Simulation summary

According to r2SCAN meta-GGA, Zr2RuAu (P4/mmm, tetragonal) has a N(E_F) including spin-orbit coupling of 0.73 per eV per atom. According to r2SCAN+rVV10, C22H20CoN6O10 (P-1, triclinic) has an energy separation between the spin-up and spin-down valence band maxima of 0.52 eV and a spin splitting between the conduction band edges of 0.00 eV. At the r2SCAN meta-GGA level, kappa-Hf9Mo4B shows a real part of the dielectric function at 633 nm of 3.8 and an imaginary permittivity ε″ at 633 nm of 27. According to DFT (PBEsol), Mo5W3 (Cmmm) has an electron-phonon resistivity at 300 K of 5.9 μΩ·cm. At the r2SCAN meta-GGA level, Ca2Zn6Ge3 (P-62m) shows a theoretical bandgap energy of 0.00 eV. At the vdW-DF2 level, Sr3Mg2Ag2Bi4 (P-3m1) (+1.2% biaxial strain in the (0001) plane) shows a volume of 34.8 A^3/atom. According to r2SCAN meta-GGA, LaAgIn6 (P4/mmm, tetragonal) has a ρ × λ (worst axis) of 36.6 ×10⁻¹⁶ Ω m². Experiment gives PtS2 (P-3m1) a highest zone-centre phonon of 343 cm⁻¹ (film, Raman). According to revTPSS, 1T-platinum disulfide (P-3m1, trigonal) (remark: it relaxed far from the starting structure; without LO-TO splitting) has a maximum zone-center phonon frequency (no LO-TO splitting) of 330 cm⁻¹. At the r2SCAN with HSE06 band edges level, carbon at the antimony position (C(Sb)) in Li3SmSb2 (P-3m1, trigonal) (under the most favorable growth conditions for the defect) shows an energy of defect formation with the Fermi level at the gap centre of 1.70 eV. According to r2SCAN+rVV10, C12H4CoS12 (P-1, triclinic) has a cobalt electric field gradient (V_zz) of 2.49 ×10²¹ V/m², a Co quadrupolar asymmetry parameter η_Q of 0.84, a magnitude of e²qQ/h at the Co site of 25.3 MHz and a highest zero-field quadrupole resonance frequency of the Co nuclei of 5.01 MHz. According to r2SCANh, AgGaTeS (Cc) has a volume of 25.7 A^3/atom. At the DFT (PBEsol) level, WAlO4 (C2/m, monoclinic) (biaxial ε_∥ = -1.2%, (001) plane) (remark: doubtful) shows a conduction-band effective mass of 3.15 m_0. According to r2SCAN+U+rVV10, KNaWCl6 (P-31c, trigonal) has a conduction-band effective mass of 3.10 m_0. At the r2SCAN+rVV10 level, RbCdRhBr6 (P312, trigonal) shows a ΔE_hull of 60 meV per atom, an E_coh per atom of 2.88 eV/atom and a volumetric mass density of 4.31 g/cm³. At the HSE06 hybrid DFT level, Ni2MnSe4 (C2/m, monoclinic) shows a theoretical bandgap energy of 0.00 eV. At the r2SCAN meta-GGA level, CsCuPu2S4 (Cmcm, orthorhombic) shows a Cu local moment of -0.05 Bohr magnetons and a Pu local moment of 4.73 Bohr magnetons. At the AM05 level, Mg2LaSi2 (P4/mmm, tetragonal) shows a volume of 21.1 A^3/atom. According to r2SCAN+U, MnO(SO4) (C2/c, monoclinic) has a stiffness coefficient c44 of 46.1 GPa, a stiffness coefficient c55 of 108 GPa, a stiffness coefficient c66 of 44.5 GPa, a stiffness coefficient c15 of 19.7 GPa, a stiffness coefficient c25 of 25.4 GPa and a stiffness coefficient c35 of -29.5 GPa. According to HSE06 hybrid DFT, palladium at the silicon position (Pd(Si)) in melt-quenched amorphous SiO (atomic ratio Si:O = 33.3:66.7) (remark: this method missed its lab check; a learned potential made the glass; HSE06 spreads holes too much in silica; often inside a band) has a σ[ε_vert(0→+1) − E_VBM] over sites of 0.11 eV. According to r2SCAN+rVV10, monolayer Bi2Se3 stacked on monolayer SnS2 has a binding energy E_b of 12.8 meV/Å^2, an interlayer distance of 3.38 angstrom and an interface dipole energy of -0.0142 eV. At the r2SCAN meta-GGA level, LiCe2CuO2Te2 (P-4m2, tetragonal) shows a Te quadrupolar asymmetry parameter η_Q of 0.47. At the r2SCAN meta-GGA level, Ba2Sr2Ag3 (C2/m, monoclinic) shows an E_f of -0.17 eV/atom. According to r2SCAN+rVV10, Y2SbS (R-3m, rhombohedral) has a bulk elastic modulus of 80 GPa. At the r2SCAN+rVV10 level, CaB2C6 (Cmmm, orthorhombic) shows a shear modulus G of 84 GPa and an elastic modulus (E) of 211 GPa.